Simulation summary

With GGA-PBEsol, we obtain for Mn3Si2Te6 (manganese silicon telluride) (No. 163) (pressurized to 1.5 GPa) (remark: not the ground state) a volume of 23.9 Å³ per atom.
With SevenNet-l3i5 (machine-learned potential), we obtain for GeTiO3 (No. 99) (pressurized to 12 GPa) a volume of 11.4 Å³ per atom.
Calculations on Tl5SrTiVS8 (P21) with r2SCAN+rVV10 yield a volume of 26.8 Å³ per atom.
Calculations on Gd3B2N4 (No. 71) with r²SCAN yield a volume of 12.4 Å³ per atom.
Calculations on the Sr-Zr-Pt compound SrZrPt (No. 129) with r²SCAN yield a volume of 27.6 Å³ per atom.
With SG4, we obtain for the Ca-Ru-Zn compound Ca2RuZn3 (No. 166) a volume of 18.3 Å³ per atom.
With r²SCAN, we obtain for LiInO2 (I41/amd) a volume of 10.9 Å³ per atom.
Calculations on NaScGeTe3 (No. 11) with r2SCAN+rVV10 yield a volume of 29.6 Å³ per atom.
With r²SCAN, we obtain for In3AlP2Sb2 (No. 38) (uniaxial [100] strain of +1%) a volume of 28.9 Å³ per atom.
With r2SCAN+U+rVV10, we obtain for the potassium nickel bromide KNiBr3 (No. 194) a volume of 27.6 Å³ per atom.
As measured, CON6 (Pnma) has a volume of 13.58 Å³/atom (150 K, diffraction). With r2SCAN+rVV10, we obtain for CON6 (carbonyl diazide) (No. 62) a volume of 12.8 Å³ per atom.
In experiments on unstrained NaInSe2 (R-3m), the volume is 23.79 Å³/atom (diffraction). Calculations on NaInSe2 (P-3m1) (-2% biaxial strain in the (0001) plane) with PET-OMat-S (machine-learned potential) yield a volume of 24.4 Å³ per atom.
Calculations on the La-Ni-Zn-Al compound LaNi3ZnAl (No. 10) with HSE yield a volume of 15.7 Å³ per atom.
With r2SCAN+rVV10, we obtain for Hf3Pt2SSe9 (No. 156) a volume of 23.6 Å³ per atom.
When CuInS2 (I-42d) is measured, the volume is 21.04 Å³/atom (diffraction). Calculations on CuAu-type copper indium sulfide with WC yield a volume of 20.8 Å³ per atom.
Calculations on YScGe2O7 (No. 5) (ε_biax = -1.6% in the (001) plane) with r2SCAN+D3(BJ)-ATM yield a volume of 12.8 Å³ per atom.